First-principles data

Calculations on orthorhombic Mn2 S5 Si1 Zn1 [Pmn2_1] with r2SCAN+rVV10 yield a formation enthalpy of -0.92 eV per atom. Calculations on RuInSn [P4/mbm] (1 + 1 superlattice) with r²SCAN yield a formation enthalpy of -0.12 eV per atom. Calculations on InY2Pd3 [P4/mmm] with r²SCAN yield a formation enthalpy of -0.81 eV per atom. Calculations on tetragonal Ag5 Lu4 Zr1 [P4/mmm] with r2SCAN+SOC yield a formation enthalpy of -0.24 eV per atom. With rVV10, we obtain for monoclinic Nb1 Pd1 Ta1 Te6 [Cm] a formation enthalpy of -0.30 eV per atom. With r2SCAN+U, we obtain for AuCrF6 [R-3] a formation enthalpy of -2.03 eV per atom. Calculations on tetragonal Br2 Cl4 Mn1 Rb2 [I4/mmm] with PET-OMat-S (machine-learned potential) yield a formation enthalpy of -1.52 eV per atom. Calculations on trigonal Al1 Bi1 O6 Te1 [P312] with r²SCAN yield a formation enthalpy of -1.83 eV per atom. With r2SCAN+rVV10, we obtain for orthorhombic Cs5 Pb1 S4 [Pmmn] a formation enthalpy of -1.08 eV per atom. Calculations on rhombohedral strontium zirconate [R-3] with DFT-LDA (remark: doubtful: it includes the strain energy of another functional's geometry) yield a formation enthalpy of -3.60 eV per atom. In the lab, SrZrO3 (Pnma) shows a formation enthalpy of -1767.3 kJ/mol (298 K). With r²SCAN, we obtain for tetragonal Ag2 Al2 Ca1 [I4/mmm] a formation enthalpy of -0.24 eV per atom. Calculations on orthorhombic La2 Si3 [Fmmm] with r²SCAN yield a formation enthalpy of -0.76 eV per atom. With r²SCAN, we obtain for cubic rhodium monohydride [Fm-3m] a formation enthalpy of 0.05 eV per atom. Calculations on orthorhombic Ge3 Se1 Te2 [Immm] with AM05 yield a formation enthalpy of -0.12 eV per atom. With r²SCAN, we obtain for rhombohedral As1 P3 S4 Y8 [R-3m] a formation enthalpy of -2.12 eV per atom. Calculations on trigonal lanthanum lutetium oxide [P3m1] with DFT-LDA yield a formation enthalpy of -3.73 eV per atom. With r2SCAN+rVV10, we obtain for tetragonal Fe8 Nb1 Y1 Zr2 [P-4m2] a formation enthalpy of -0.08 eV per atom. With r²SCAN, we obtain for monoclinic C3 Ga3 Ta4 W2 [C2/c] a formation enthalpy of -0.37 eV per atom. Calculations on cubic Fe2 Ga1 Mn1 [Fm-3m] with r2SCAN+D4 yield a formation enthalpy of -0.07 eV per atom. Calculations on monoclinic Er2 Ga3 Pt9 [C2/c] with r²SCAN yield a formation enthalpy of -0.95 eV per atom. Calculations on CeTi2O6 [C2/m] with r²SCAN yield a formation enthalpy of -3.45 eV per atom. Experiment gives it a formation enthalpy of -2949 kJ/mol (298 K, oxide melt drop solution calorimetry). Calculations on AgCu2Pt [P-6m2] with GGA-PBEsol yield a formation enthalpy of -0.01 eV per atom. With r²SCAN, we obtain for tetragonal Mg1 Ni2 Sc2 [P4/mbm] a formation enthalpy of -0.35 eV per atom. Calculations on triclinic Au2 Ni2 Pd5 [P-1] with r²SCAN yield a formation enthalpy of -0.01 eV per atom. Calculations on monoclinic Mo4 Nb4 W3 [C2/m] with r²SCAN yield a formation enthalpy of -0.07 eV per atom. Calculations on tetragonal Ba4 Cl3 H4 I1 [P4mm] with r2SCAN+rVV10 yield a formation enthalpy of -1.78 eV per atom. With r²SCAN, we obtain for trigonal N1 O1 Re3 [P-3m1] a formation enthalpy of -0.51 eV per atom. Calculations on monoclinic O8 Pb1 Sn1 Sr1 Ti2 [Cm] with LAK (remark: doubtful: it includes the strain energy of another functional's geometry) yield a formation enthalpy of -2.78 eV per atom. Calculations on orthorhombic Ga2 In5 Sr1 [Immm] with r²SCAN yield a formation enthalpy of -0.20 eV per atom. With GGA-PBEsol, we obtain for orthorhombic Au1 B4 Ba2 Co2 Rh1 [C222] a formation enthalpy of -0.17 eV per atom. With HSE06, corrected for spin-orbit coupling, we obtain for trigonal manganese(II) iodide [P-3m1] a formation enthalpy of -0.93 eV per atom. Experiment gives MnI2 (P-3m1) a formation enthalpy of -59 kcal/mol (298 K). With HSE06+D3(BJ), we obtain for Hf3NbSe8 [P-6m2] (remark: doubtful: it includes the strain energy of another functional's geometry) a formation enthalpy of -1.23 eV per atom.